First-principles data

r²SCAN+U run on Tutton salt K2Co(SeO4)2·6H2O finished: electric field gradient V_zz at K = 0.62 ×10²¹ V/m², EFG asymmetry (K) = 0.78, magnitude of e²qQ/h at the K site = 0.910 MHz, highest zero-field quadrupole resonance frequency of the K nuclei = 0.499 MHz, electric field gradient V_zz at Co = 10.2 ×10²¹ V/m², EFG asymmetry (Co) = 0.75
r2SCAN meta-GGA run on bütschliite K2Ca(CO3)2 finished: E_above_hull = 0.0 meV/atom, energy of cohesion = 5.45 eV per atom, theoretical density = 2.63 g/cm³ [experimental value: density 2.61 g/cm³ (bütschliite, X-ray density)]
PBEsol+DMFT at 600 K with no U on the anions run on ramsdellite MnO2, double counting: following, bands: pbesol, kelvin: 600, wavelength: 633 finished: energy gap of the paramagnetic state in the DFT+DMFT calculation of optical properties = 1.1 eV, reflectivity at 633 nm (DMFT) = 30 %, absorption coefficient at a wavelength of 633 nm from dynamical mean-field theory = 10.2 per μm, threshold energy hν for an absorption coefficient of 5 per μm (insulator, DMFT) = 1.6 eV, share of incident solar energy absorbed by a 200 nm thin film in DMFT = 59 % [experimental value: MnO2 (P42/mnm): band gap 0.26 eV (powder)]
PBE0 run on α-CaF2, (La_Ca + F_i) complex (remark: the host may rearrange around La_Ca–F_i(-1)) finished: E_bind (> 0 is attractive) for La_Ca[0] + F_i[-1] → (La_Ca–F_i)[-1] = 0.44 eV
r²SCAN+U shifted to the HSE06 gap run on MgV3(SO4)6 (space group P1) finished: long-wavelength limit of the optical refractive index n_∞ = 1.81, electronic contribution to the dielectric constant = 3.29, index of refraction at 589 nm = 1.96, long-wavelength birefringence = 0.058, birefringence Δn at 589 nm = 0.665, photon energy at which the direct absorption coefficient reaches 1 μm⁻¹ = 1.91 eV
HSE06 hybrid DFT run on Tl3CeCl7 (space group Cm, no. 8) finished: calculated band gap = 1.89 eV
r²SCAN+rVV10 run on P2/c NiWO4(120) on Pbcm PbO(100) finished: work of separation = 0.37 J/m², shortest film–substrate distance = 3.01 Å, potential step due to the interface dipole = 0.87 eV
r²SCAN+rVV10 run on Ba2MgHfS5 (space group Cmc21) finished: elastic stiffness C44 = 27.8 GPa, elastic stiffness C55 = 31.1 GPa, elastic stiffness C66 = 32.8 GPa
r2SCAN meta-GGA run on Y3IrGe3 (space group C2/m, no. 12) finished: real permittivity ε′ at 633 nm = 5.9, imaginary permittivity ε″ at 633 nm = 12
r2SCAN meta-GGA run on Ba2RhPd3Sb4 (space group P-4m2, no. 115) finished: V/N = 24.3 Å^3/atom
r2SCAN meta-GGA run on AgP2 (space group P21/c) finished: ΔE_f = -0.05 eV per atom [experimental value: formation enthalpy -46.05 kJ/mol, or -0.1591 eV/atom]
r2SCAN meta-GGA run on GdY3O6 (space group Ia-3, no. 206) finished: ΔE_f = -3.83 eV per atom
r2SCAN meta-GGA run on La2Pt2Pd4B (space group I4/mmm, no. 139), Zn_Pt defect, sublattice concentration 1/8 finished: unit-cell parameter a = 6.123 Å, c-axis lattice parameter = 8.441 Å, mean dopant–nearest-neighbour distance = 2.234 Å, volume change per atom = 0.246 %
r²SCAN with spin–orbit coupling run on MgIn2GeN4 (space group I-42m) (remark: The undoped crystal's own electrons and holes change the coefficient by 10 μV/K or more up to 10¹⁸ per cm³ at 900 K, and the second set's often at heavier doping and lower temperature too. Those values hang on the gap, and on giving electrons and holes the same relaxation time. r2SCAN usually makes a gap too narrow. HSE06 gives these bands a gap of 1.94 eV) finished: undoped Seebeck coefficient at 900 K = -536 μV K⁻¹
GGA-PBEsol run on ordered Ta0.5Nb0.5PtAu4 (space group C2/m, no. 12), in the TaNbPt2Pd8 lattice (remark: without LO-TO splitting) finished: highest-frequency Γ mode without LO–TO splitting = 246 cm⁻¹
r²SCAN+rVV10 run on tetragonal FePt(001)/cubic PtP2(100) interface finished: shortest film–substrate distance = 2.28 Å, potential step due to the interface dipole = -1.19 eV